Laboratory data

Q: What unit-cell volume has been measured for NiH12SO10 (P43212, 96 atoms per cell, 25 K, diffraction)?
A: 835 Å³.

Q: What unit-cell volume has been measured for Fe2Ti (Laves, MgZn2 type, P63/mmc, Z = 4, X-ray diffraction)?
A: 153 Å³.

Q: What unit-cell volume has been measured for K3NbS4O16 (Pnma, 96 atoms per cell, diffraction)?
A: 1500 Å³.

Task: give the experimental result for Cs2Nb6PbCl18 (R-3, hexagonal axes, Z = 3, 293 K, diffraction).
Answer: unit-cell volume 2040 Å³

Task: give the experimental result for VBr2 (CdI2 type, P-3m1, 3 atoms per cell, 298 K).
Answer: unit-cell volume 77 Å³

Task: give the experimental result for Li3Sb (β, cubic, Fm-3m, Z = 4, high-temperature phase).
Answer: unit-cell volume 282 Å³

Q: What unit-cell volume has been measured for IrAl (B2, Pm-3m, 2 atoms per cell, Ir-rich, nominal 49 at.% Al, ingot alloy, XRD)?
A: 27 Å³.

Task: give the experimental result for GaCuO2 (R-3m, hexagonal axes, Z = 3, diffraction).
Answer: unit-cell volume 136 Å³

Task: give the experimental result for Y(OH)3 (Y(OH)3 type, P63/m, 14 atoms per cell).
Answer: unit-cell volume 119 Å³

Q: What unit-cell volume has been measured for Na2GaNiF7 (Imma, 44 atoms per cell, powder)?
A: 546 Å³.

Task: give the experimental result for NaF (villiaumite, Fm-3m, Z = 4).
Answer: unit-cell volume 99 Å³

Q: What unit-cell volume has been measured for MgB2 (AlB2 type, P6/mmm, 3 atoms per cell)?
A: 29 Å³.